{"compound": "Fe3Mo5N8", "space_group": "C2/m, #12", "method": "r²SCAN", "3d-projected local density of states at the Fermi level per eV per iron atom": 0.36, "4d-projected local density of states at the Fermi level per eV per molybdenum atom": 0.31, "2p-projected local density of states at the Fermi level per eV per nitrogen atom": 0.050}
{"compound": "RbTlF4", "space_group": "Pbcm, #57", "method": "r²SCAN", "remark": "has imaginary modes", "minimum phonon frequency (negative if imaginary) [cm^-1]": -21, "highest lattice vibrational frequency [cm^-1]": 533, "ωLO,max at Γ [cm^-1]": 533}
{"compound": "Ti4TaCo", "space_group": "Cmmm, #65", "method": "r²SCAN", "magnitude of CQ(Co) [MHz]": 31.2, "highest Co NQR frequency [MHz]": 6.23}
{"compound": "double perovskite La2NiIrO6", "method": "r2SCAN+U", "K0 [GPa]": 172}
{"compound": "Li3PrPm2Te6", "space_group": "C2/m", "method": "r2SCAN+rVV10", "mean Bader atomic volume of lithium [Å3]": 4.4, "mean Bader atomic volume of praseodymium [Å3]": 21.8, "mean Bader atomic volume of promethium [Å3]": 20.4, "mean Bader atomic volume of tellurium [Å3]": 47.4}
{"compound": "HfZr3O8", "space_group": "I-42m, #121", "system": "vacant hafnium site (Va_Hf)", "method": "r2SCAN with HSE06 band edges", "number of unpaired electrons in the +4 charge state": 0.00, "number of unpaired electrons in the +2 charge state": 0.00, "number of unpaired electrons in the +1 charge state": 1, "number of unpaired electrons in the -1 charge state": 1, "number of unpaired electrons in the -2 charge state": 0.00}
{"compound": "C20H18", "space_group": "C2, #5", "system": "+3.6% equibiaxial strain in (001)", "method": "r2SCAN+D3(BJ)", "volume per atom [Å^3/atom]": 9, "experiment": "unstrained C20H18 (C2): volume 9.16 Å³/atom (130 K, diffraction)"}
{"compound": "RhIrGa2", "space_group": "Fm-3m, #225", "method": "r²SCAN", "number of electrons in occupied 4p states per Ga atom": 2.1, "mean energy of the filled gallium 4p states measured from the Fermi level [eV]": -5.35}
{"compound": "HgZnS2", "space_group": "I-42d, #122", "method": "r²SCAN", "clamped-ion permittivity ε∞ computed with the r2SCAN functional": 7.03}
{"compound": "BaCuFeF7", "space_group": "Cc, #9", "method": "r2SCAN+U", "√⟨u_a²⟩ of Ba at 298 K [Å]": 0.102, "b-axis RMS displacement of Ba at 298 K [Å]": 0.096, "√⟨u_c²⟩ of Ba at 298 K [Å]": 0.107, "√⟨u_a²⟩ of Cu at 298 K [Å]": 0.086, "b-axis RMS displacement of Cu at 298 K [Å]": 0.100, "√⟨u_c²⟩ of Cu at 298 K [Å]": 0.105}
{"compound": "CuBe2CoO4", "space_group": "R3m, #160", "method": "r2SCAN+U", "K0 [GPa]": 211}
{"compound": "Fe3Co", "space_group": "Imma", "method": "r²SCAN", "logarithmic volume derivative of the magnetic moment": 0.45}